Computed values

crystal & space group & system & measured & theory & result \\
\hline
RhPO4 & Cmcm & (011) surface & - & DFT-r2SCAN & γ$_{surf}$ 1.4 J m⁻² \\
Ag$_{3}$PSe$_{4}$ & Pmn2$_{1}$ & - & - & r²SCAN+rVV10 & magnetization M 0.0 Bohr magnetons per atom \\
BiInSe3 & P21/m & - & BiInSe3 (alloy, R-3m): band gap 0.85 eV (film, optical) & GW (G₀W₀@HSE06) & calculated electronic band gap 1.5 eV \\
Cu$_{3}$Ga & P6$_{3}$/mmc & - & - & DFT-r2SCAN & magnetization M 0.0 Bohr magnetons per atom \\
HfSnO$_{4}$ & Cmmm & under biaxial strain of -1.5% in the (001) plane & - & DFT-r2SCAN & cell volume per atom 12 Å³ per atom \\
La$_{4}$As$_{2}$P & Cmcm & - & - & r²SCAN+rVV10 & free-carrier plasma frequency 2.09 eV; rms electron group velocity at E$_{F}$ 3.08 ×10⁵ m/s; figure of merit ρ$_{0λ}$ 37.0 ×10⁻¹⁶ Ω m²; lowest plasma frequency ω$_{p}$ 1.09 eV; largest principal plasma frequency 2.57 eV; ρλ product along the best axis 25.2 ×10⁻¹⁶ Ω m² \\
BaGe$_{2}$O$_{5}$ & Cmce & - & - & DFT-r2SCAN & calculated E$_{g}$^dir 2.77 eV \\
Rb$_{2}$KPaSe$_{4}$ & P2/m & - & - & r²SCAN+rVV10 & average electron effective mass 8.10 mₑ \\
Pr$_{2}$(HPO$_{3}$)$_{3}$·H$_{2}$O & P2$_{1}$/c & - & - & DFT-r2SCAN & O 2p orbital occupancy per atom 5.0; O 2p-band center vs. VBM (occupied states) -2.30 eV \\
InGaTe$_{3}$ & Cc & - & - & r²SCAN+rVV10 & formation enthalpy -0.4 eV per atom \\
KBiHgF$_{6}$ & P$\bar{3}$1c & - & - & DFT-r2SCAN & formation enthalpy -2.3 eV per atom \\
LaBiCu$_{2}$O$_{2}$S$_{2}$ & P4mm & Mg atom occupying a La lattice site & - & r²SCAN with HSE06 band edges & acceptor ionization energy (0/-) 0.02 eV; charge-state transition level (0/-) under the CBM 1.40 eV \\
MgRh$_{4}$Al$_{3}$ & P4/mmm & - & - & DFT-r2SCAN & modulus of elasticity in shear 114 GPa; tensile modulus 286 GPa; ν 0.25; mass density 7.97 g/cc; bulk modulus of elasticity 192 GPa; Ranganathan–Ostoja-Starzewski anisotropy index 0.00 \\
Cd$_{2}$OTe & P3m1 & 1 GPa & - & DFT-HSE06 & cell volume per atom 24 Å³ per atom \\
CrI$_{2}$ & Cmc2$_{1}$ & - & CrI2 (phase not stated): density 5.1 g/cm³ (298 K), cohesive energy 2.65 eV per atom (heats of formation) & r²SCAN+rVV10 & mass density 5.07 g/cc; energy above the convex hull of competing phases -21 meV/atom; cohesive energy per atom 2.81 eV per atom \\
Zr$_{7}$PS$_{12}$ & R$\bar{3}$ & - & - & DFT-r2SCAN & R at λ = 450 nm 38 %; R at λ = 550 nm 37 %; R at λ = 633 nm 33 %; R at λ = 650 nm 33 % \\